AFQMC on the volume (against r²SCAN+rVV10) run on Ga2Te2Se in No. 44 finished: auxiliary-field quantum Monte Carlo correction to the volume = -0.5 %
HSE06+D3 run on TaMoReS6 in No. 8, two-dimensional (2D) nanosheet, 2-layer finished: calculated min. direct gap = 1.729 eV
r²SCAN+U run on BiMnO4 in No. 109 finished: elastic modulus c11 = 272 GPa, elastic modulus c12 = 19.3 GPa, elastic modulus c13 = 125 GPa, elastic modulus c33 = 352 GPa, elastic modulus c44 = 66.2 GPa, elastic modulus c66 = 23.5 GPa
r2SCAN run on Y3Ag4AsS8 in R-3m finished: bulk/shear modulus ratio = 4.15, longitudinal sound velocity = 4.29 km/s, vt = 1.83 km/s, mean sound velocity vm = 2.07 km/s, Debye temperature TD = 224 K, κ_min = 0.58 W/(m·K)
r2SCAN run on Hf3Pt3Sb4 in I-43d finished: bulk/shear modulus ratio = 2.65, longitudinal sound velocity = 4.08 km/s, vt = 2.04 km/s, mean sound velocity vm = 2.29 km/s, Debye temperature TD = 248 K, κ_min = 0.60 W/(m·K)
r²SCAN+rVV10 run on Rb3Tm2PuS6 in No. 12 (remark: 4f levels left out) finished: ΔE_hull = 4 meV per atom, density = 5.32 g/cm3, net magnetic moment excluding 4f moments = 5 μB per formula unit
r2SCAN run on (11-1) Ba2GeP2 surface in No. 14 finished: surface ionization energy = 2.9 eV
r²SCAN+U run on FeMoO3 in No. 161 (remark: the magnetic order is undecided) finished: magnetization M = 0.0 Bohr magnetons per atom
r2SCAN run on Ag8Zn4Bi in I4/mmm finished: Ag 4d projected DOS at the Fermi level (states/eV per Ag atom) = 0.039, Zn 3d projected DOS at the Fermi level (states/eV per Zn atom) = 0.005, Bi 6s projected DOS at the Fermi level (states/eV per Bi atom) = 0.025, Bi 6p projected DOS at the Fermi level (states/eV per Bi atom) = 0.68
PBEsol run on Zn2SiO4 (zinc silicate) in No. 121, at 6 gigapascals finished: volume per atom = 12 A^3/atom [experimental value: Zn2SiO4 (R-3) at ambient pressure: volume 12.42 Å³/atom (diffraction)]
r²SCAN+rVV10 run on C19H16ClNO3 in No. 4 finished: N 2p PDOS per atom integrated over occupied states = 1.9, occupied N 2p band centre relative to the VBM = -7.87 eV, Cl 3p PDOS per atom integrated over occupied states = 5.1, occupied Cl 3p band centre relative to the VBM = -2.93 eV
PET-MAD-S 1.6 (machine-learned potential) run on delafossite copper indium oxide finished: softest optical mode frequency at q = 0 (negative if unstable) = 123.5 cm⁻¹